Simulation summary

Crystal & lab value & Method & Volume [Å³ per atom] \\
\hline
α-MnO2 & volume = 11.43 Å³/atom (diffraction) & r2SCAN+U & 11.3 \\